Computed values

formula	symmetry	system	theory	remark	result	experimental value
PrB₃O₆ (praseodymium metaborate)	C2/c, No. 15	(10-1) face	r2SCAN+rVV10	-	E_surf 0.70 J m-2	-
MgAg₂ZnGa	P3m1, No. 156	-	DFT-r2SCAN	-	plasma frequency ωp 6.56 eV; square root of the mean-square Fermi velocity 11.0 ×10⁵ m/s; ρ0λ product 12.9 ×10⁻¹⁶ Ω m²; plasma frequency along the direction where it is lowest 6.51 eV; largest principal value of ωp 6.66 eV; best-axis ρλ 12.2 ×10⁻¹⁶ Ω m²	-
Cu₂PdO₄	P-1, No. 2	-	DFT-r2SCAN	-	separation of the two highest valence bands in the VBM spin channel 0.37 eV	-
Y₈Ru	P-62m, No. 189	-	DFT-r2SCAN	-	g(EF) 0.86 per eV per atom	-
M'-yttrium tantalate	P2/c, No. 13	600 K	DFT-r2SCAN	-	median mean free path of heat carriers 8.6 nm; median group velocity of heat-carrying phonons 2.9 km/s; median lifetime of heat-carrying phonons 2.9 ps	-
Sc₃Co₂Ni	P4/mmm, No. 123	-	DFT-r2SCAN	-	reflectance dip wavelength 560 nm; reflectance at the dip 41 %	-
Ti₈Bi₂Te	C2/m, No. 12	-	DFT-r2SCAN	-	average Bader charge of Ti 0.51 e; average Bader charge of Bi -1.34 e; average Bader charge of Te -1.40 e	-
BaIn₂Se₂S₂	Cccm, No. 66	holes	r2SCAN with spin–orbit coupling	-	peak thermoelectric power factor per relaxation time at 300 K for a thermopower magnitude of 100 μV/K or more 5.6 ×10¹⁰ W/(m K² s)	-
K₄GeSe₄	P-43n, No. 218	point defect Cr_Ge, Wyckoff position 2a (0, 0, 0)	r2SCAN+rVV10 with HSE06 band edges	-	trap level Et − Ev (+/0) 0.53 eV; donor ionization energy (+/0) 2.71 eV; acceptor ionization energy (0/-) 2.46 eV; trap depth Ec − Et (0/-) 0.77 eV	-
V₂Ga₃Al₄	C2/m, No. 12	-	DFT-r2SCAN	-	number of electrons in occupied 3p states per Al atom 2.1; mean energy of the filled aluminum 3p states measured from the Fermi level -4.34 eV	-
W₂Mo₂S₅Se₃	Cm, No. 8	vanadium at the Mo position (next to 3 S and 3 Se), substitution level 1/4	B3LYP	doubtful	total magnetic moment per cell 0.500 μ_B; largest local magnetic moment (spin contribution) 0.589 μ_B	-
ScTiCu	P-62m, No. 189	-	r2SCAN+rVV10	-	E_form -0.08 eV per atom	-
RbAg₄Cl₇	Immm, No. 71	-	r2SCAN+rVV10	-	luminous transmittance T_lum for a 10 nm thin film 93 %; width of the photon-energy range with hyperbolic dispersion 0.55 eV; avg. Im ε_inter for λ from 800 to 2500 nm 5.1	-
BaAgIrF6	P312	-	DFT-HSE06	-	theoretical Eg 3.79 eV	-
AgHg(CO3)2	C2/c	-	DFT-r2SCAN	-	number of electrons in occupied 4d states per Ag atom 9.5; occupied Ag 4d band centre relative to the VBM -2.55 eV; number of electrons in occupied 5d states per Hg atom 9.9; occupied Hg 5d band centre relative to the VBM -5.08 eV; number of electrons in occupied 2p states per C atom 1.4; occupied C 2p band centre relative to the VBM -6.62 eV	-
CaFe2O4-type BaDy₂S₄	-	300 K	r2SCAN+rVV10	-	phonon frequency at which cumulative κ_lat reaches 50% of the total 43 cm⁻¹; phonon frequency at which cumulative κ_lat reaches 90% of the total 104 cm⁻¹	-
Zr₂Ni₂AlSb	I-42d, No. 122	-	DFT-r2SCAN	-	largest ωLO among the polar modes 312 cm⁻¹	-
CuAu-ordered GaAlN₂	P-4m2, No. 115	point defect N_Ga	r2SCAN with HSE06 band edges	-	300 K emission peak width (FWHM) for capture of a VBM hole by the 0 charge state 0.65 eV	-
La3Ir3Ga8	Immm	-	DFT-r2SCAN	-	average Bader charge of La 1.47 e; average Bader charge of Ir -1.18 e; average Bader charge of Ga -0.11 e	-
cobalt distannide (100) on 6H silicon carbide (0001)B	-	-	r2SCAN+rVV10	-	smallest cross-interface atomic separation 2.16 Å; interface dipole barrier -0.20 eV	-
Mg₃₀CdZnO₃₂	P4/mmm, No. 123	-	DFT-r2SCAN	-	principal EFG component Vzz at the Cd site 0.154 ×10²¹ V/m²; Cd quadrupolar asymmetry parameter ηQ 0.00; principal EFG component Vzz at the Zn site 0.87 ×10²¹ V/m²; Zn quadrupolar asymmetry parameter ηQ 0.00; Zn NQCC (absolute value) 2.57 MHz; maximum zinc nuclear quadrupole resonance (NQR) frequency 0.771 MHz	-
CaF₂ (calcium fluoride)	Fm-3m, No. 225	Na_Ca–Na_Ca pair	DFT-HSE06	-	defect magnetic moment μ in the q = -1 state 1 μ_B; defect magnetic moment μ in the q = -2 state 0 μ_B	-
Mg₅ZnO₆	P-3m1, No. 164	at 5 GPa	DFT-r2SCAN	-	volume per atom 9.1 A^3/atom	-
TaV₂MoO₆	R3, No. 146	+1.6% biaxial strain in (0001), no Poisson relaxation	DFT-PBEsol	doubtful	strain energy per atom 7.694 meV/atom; average in-plane stress (σxx + σyy)/2 (tensile > 0) 7.353 GPa	-
w-boron arsenide	-	-	DFT-r2SCAN	-	volume per atom 13.7 A^3/atom	BAs (F-43m): volume = 13.63 Å³/atom (diffraction)
CuAu-ordered InGaP₂	-	n-type carriers	r2SCAN with spin–orbit coupling	-	peak thermoelectric power factor per relaxation time at 300 K for a thermopower magnitude of 100 μV/K or more 2.8 ×10¹⁰ W/(m K² s); peak thermoelectric power factor per relaxation time at 600 K for a thermopower magnitude of 100 μV/K or more 18 ×10¹⁰ W/(m K² s)	-
Y4AuZn3	P4/mmm	-	DFT-r2SCAN	-	E_form -0.52 eV per atom	-
Sb₂Te(0001) on top of ferroelectric orthorhombic hafnium oxide (100)	-	-	r2SCAN+rVV10 with HSE06 band edges	this method failed a lab check: a barrier's change between two metals on one substrate	electron barrier height 1.93 eV; hole barrier height 4.11 eV	-
ZnBe₃Se₄	P-43m, No. 215	neutral point defect V_Zn, Zn-rich growth conditions	DFT-r2SCAN	-	unrelaxed formation energy E_f 3.81 eV; total moment difference (final − initial) 2 μ_B	-
AgHSe	Aem2	+1% biaxial strain in the (100) plane	HSE06+D3(BJ)	doubtful: it relaxed to a cell whose proportions differ from the given one's by over 8%	frequency of the lowest Γ-point optical mode (negative values denote imaginary frequencies) 42.76 cm⁻¹	-
Sc₂Co₃	Immm, No. 71	-	DFT-r2SCAN	-	nearest-neighbour Co–Co distance 2.28 Å; minimum scandium–cobalt bond distance d_min 2.73 Å	-
Pu(BF₄)₃	P6₃/m, No. 176	-	r2SCAN+U	-	volume per atom 12.8 A^3/atom	-